[r²SCAN] Sc6Ni2Al (space group Immm): ρλ along the worst axis = 48.6 ×10⁻¹⁶ Ω m²
[HSE06+SOC] Th2N2S (space group P-3m1), conduction-band electrons: thermopower S with 1e+18 carriers/cm³ at 300 K = -432 μV/K, thermopower S with 1e+19 carriers/cm³ at 300 K = -239 μV/K, thermopower S with 1e+20 carriers/cm³ at 300 K = -89 μV/K, thermopower S with 1e+21 carriers/cm³ at 300 K = -40 μV/K
[HSE] MoCr7 (space group I4/mmm): calculated E_gap = 0.00 eV
[HSE] zinc blende ZnS, Co(i) migration, singly positive, unpaired electrons: 2 (remark: this method missed its lab check): migration barrier in all three dimensions = 0.66 eV
[r2SCAN with HSE06 band edges] Zn2SiO4-III (space group Pnma), N on O's site, site 4c at 0.06 0.25 0.24: no. of unpaired electrons for defect charge +1 = 0.00, no. of unpaired electrons for defect charge 0 = 1, no. of unpaired electrons for defect charge -1 = 0.00
[r2SCAN+rVV10] WZrSiGe (space group Pmm2): calculated E_gap = 0.00 eV
[PBE0, of the electrons alone, at long wavelengths] ScHf2TaO8 (space group Immm): birefringence Δn = 0.100, index of refraction = 2.056
[r2SCAN+rVV10] Nb2Te3 (space group C2/m): upper limit of the phonon spectrum = 247 1/cm, ⟨ωph⟩ = 141 1/cm, Debye temperature θD from the average phonon frequency = 271 K, maximum phonon gap width Δω_max = 0 1/cm, zero-point energy = 26.2 meV per atom, constant-volume specific heat capacity at 298 K = 0.210 J/(g K)
[r2SCAN+rVV10] BaInSb (space group P3m1): magnetization M = 0.00 μB/atom
[r2SCAN+U] Na2AgMnF8 (space group Cmmm): electron DOS effective mass = 8.6 m₀, Nc at 300 K = 6.3e+20 cm^-3, separation between the lowest conduction band and the next one of the same spin = 1.02 eV, effective mass of holes = 3.6 m₀, density of states effective mass of holes = 6.2 m₀, NV (300 K) = 3.8e+20 cm^-3
[r2SCAN+D3(BJ)] TiPt2S3Se3 (space group Cm), under biaxial strain of -0.75% in the (001) plane: a-axis length = 17.88 Å, b-axis lattice constant = 3.547 Å, c-axis lattice parameter = 5.783 Å, density = 6.985 g/cm3, average nearest-neighbor distance = 2.408 Å, d_min(S–first shell) = 2.324 Å
[r²SCAN] Bi4O7 (space group P-1): calculated smallest direct band-gap energy Eg,dir = 1.65 eV [lab value: band gap 1.89 eV (optical gap quoted from earlier work)]